We ran r²SCAN on an Y dopant on a Sr site in SrSc$_2$O$_4$ [Cmcm] (1 of 6 replaced) and found that its substitution energy is -0.45 eV.
We ran r²SCAN on SrGa4O7 [Pmn21] and found that its maximum longitudinal piezoelectric stress coefficient is 2.05 C m⁻², its piezoelectric coefficient d$_{33}$ maximized over crystal orientation is 30.8 pC/N, its highest shear-mode piezoelectric charge coefficient is 24.5 pC/N, its hydrostatic charge coefficient d$_h$ (absolute value) is 24.7 pC/N, its highest longitudinal piezoelectric coefficient g is 184 mV m/N and its highest thickness coupling coefficient k_t² is 36.4 %.
We ran r²SCAN on Ca$_3$Au$_7$Si$_2$ [P2/m] and found that its main component V$_{zz}$ of the EFG tensor at Si is 0.80 ×10²¹ V/m² and its asymmetry parameter η of the Si EFG tensor is 0.04.
We ran r²SCAN + spin-orbit coupling on YAuTe$_2$ [Amm2] (remark: The undoped crystal's own electrons and holes change the coefficient by 10 μV/K or more up to 10²¹ per cm³ at 300 K, up to 10²¹ at 600 K and up to 10²¹ at 900 K, and the second set's often at heavier doping and lower temperature too. Those values, of which some even have their sign reversed, hang on the overlap, and on giving electrons and holes the same relaxation time. r2SCAN can close a real gap. HSE06 gives these bands no gap) and found that its carrier concentration n = p in the undoped material at 300 K is 3.4e+21 cm^-3, its carrier concentration n = p in the undoped material at 600 K is 3.4e+21 cm^-3 and its carrier concentration n = p in the undoped material at 900 K is 3.4e+21 cm^-3.
When Na$_2$TiV$_2$O$_6$ [C2/m] is calculated with HSE06, the calculated band-gap energy is 2.41 eV.
We ran HSE06 on a neutral native S interstitial in HgIn$_2$S$_4$ [I4$_1$/amd] (28-atom supercell) and found that its calculated largest E$_g$ near the Fermi energy is 0.402 eV, its calculated energy gap between occupied and unoccupied states is 0.402 eV, its net magnetic moment of the simulation cell (spin only) is 0.000 μB and its max. atomic spin moment m$_s$ is 0.000 μB. Measurements on undoped HgIn2S4 (spinel, Fd-3m) find a band gap of 2.0 eV (300 K, direct, optical).
When Sr$_3$In$_2$P$_4$ [Pnnm] (temperature: 600, bands: hse06, carriers: electrons, doping: 19) is calculated with strained cells' stresses (r²SCAN+rVV10), the longitudinal elastic constant supplied to AMSET is 92 GPa.
When KSbP$_2$S$_6$ [P2$_1$] is calculated with HSE06, the calculated band-gap energy is 3.17 eV. Measurements on it find an optical gap of 2.9 eV (give or take 0.1, at room temperature, by diffuse reflectance, on a powder).
When Co$_8$Ge [I4/mmm] is calculated with r²SCAN (remark: doubtful: it includes the strain energy of another functional's geometry), the E$_f$ is 0.01 eV per atom.
We ran r²SCAN+rVV10 on SbPS3 [P21/c] and found that its net spin moment is 0.00 μB per atom.
When K3Tm2YSe6 [C2/m] is calculated with r²SCAN+rVV10, the average electron effective mass is 0.52 m_e.
We ran r²SCAN on a (120) slab of Cu$_2$O [P2$_1$/m] (half a layer of Cu termination above O) and found that its scalar surface stress ½ Tr f (positive if tensile) is 0.9 N/m.